At the HSE06 level, MgVB₁₄ (#74) shows a calculated electronic band gap of 0.00 eV.
According to HSE06, C₁₂H₁₆CuN₂O₈ (#2) has a calculated electronic band gap of 4.31 eV.
According to HSE06, C₆H₂NF₅ (#9) has a calculated electronic band gap of 3.85 eV.
According to HSE06, La₄ZnSe₂S (#10) has a calculated electronic band gap of 0.00 eV.
In experiments on WS2 (P63/mmc) at ambient pressure, the band gap is 1.35 eV (indirect, bulk). At the DD-RSH-CAM level, 2H-tungsten disulfide (#194) (at 1.5 GPa) shows a calculated electronic band gap of 1.42 eV.
At the r2SCAN level, PmGdV₂O₈ (#119) (remark: 4f levels left out) shows a calculated electronic band gap of 3.34 eV.
At the rev-vdW-DF2 level, Si₅C₃ (#160) shows a calculated electronic band gap of 0.00 eV.
According to HSE12, Cs₂CaS₂ (#72) has a calculated electronic band gap of 3.75 eV.
At the LDA level, Cd₃SSe₂ (#156) (+3.6% uniaxial strain along [0001]) shows a calculated electronic band gap of 0.27 eV.
Measurements on Co3Si (phase not stated) find a band gap of 0 eV (metallic, no gap). According to r2SCAN, Co3Si (I4/mcm) has a calculated electronic band gap of 0.00 eV.
Measurements on GaN (P63mc) find a band gap of 3.3 eV (298 K). At the HSE06 level, wurtzite gallium nitride shows a calculated electronic band gap of 3.25 eV.
According to HSE06, C13H10CrO5 (P-1) has a calculated electronic band gap of 3.19 eV.
At the HSE06 level, VPd(001) surface (#129) (17.8 Å film) shows a calculated electronic band gap of 0.00 eV.
According to HSE06, ZnNi₉O₁₀ (#2) has a calculated electronic band gap of 4.11 eV.
According to HSE06, La₂AgAlTe₅ (#36) has a calculated electronic band gap of 1.25 eV.
According to PBEsol+DMFT, MoSiGe (#153) (at 9 GPa) has a calculated electronic band gap of 0.00 eV.
At the HSE06 level, RbPbRhCl6 (P312) shows a calculated electronic band gap of 2.91 eV.
At the HSE06 level, Cs2BO2(OH) (Pnma) shows a calculated electronic band gap of 4.74 eV.
At the N12-SX level, In₃Ga₅P₈ (#156) shows a calculated electronic band gap of 1.62 eV.
According to HSE06, NbSeS (#164) has a calculated electronic band gap of 0.00 eV.
Experimentally, Cs2NaBiCl6 (Fm-3m) has an optical gap of 3.1 eV (powder, diffuse reflectance). At the r2SCAN, corrected for spin-orbit coupling level, Cs2NaBiCl6 (Fm-3m) shows a calculated electronic band gap of 3.21 eV.
According to HSE06, Zr₃BSe₂ (#70) has a calculated electronic band gap of 0.00 eV.
According to r2SCAN, ThMnPN (P4/nmm) has a calculated electronic band gap of 0.82 eV.
According to r2SCAN, BiGaTi₂S₆ (#11) has a calculated electronic band gap of 0.00 eV.
According to HSE06, C₇H₁₀Al₃FNO₁₂P₃ (#2) has a calculated electronic band gap of 5.19 eV.
At the HSE06 level, CsKO(001) surface (#12) (6.8 Å film) shows a calculated electronic band gap of 1.48 eV.
According to sX-LDA, AlBNAs (#38) has a calculated electronic band gap of 1.92 eV.
According to HSE06, In₅AlAs₆ (#156) (-2.25% uniaxial strain along [1-100], other dimensions held) has a calculated electronic band gap of 0.71 eV.
According to r2SCAN, V₃Mo₅ (#123) (-1.5% biaxial strain in the (001) plane) has a calculated electronic band gap of 0.00 eV.
According to DD-RSH-CAM with spin-orbit coupling, Na₃GeTe₃ (#14) has a calculated electronic band gap of 2.52 eV.
According to HISS, HfSb₂ (hafnium diantimonide) (#129) has a calculated electronic band gap of 0.00 eV.
When MoTe2 (2H, P63/mmc) is measured, the band gap is 1.0 eV. According to LAK, MoTe₂ (molybdenum ditelluride) (#187) has a calculated electronic band gap of 1.01 eV.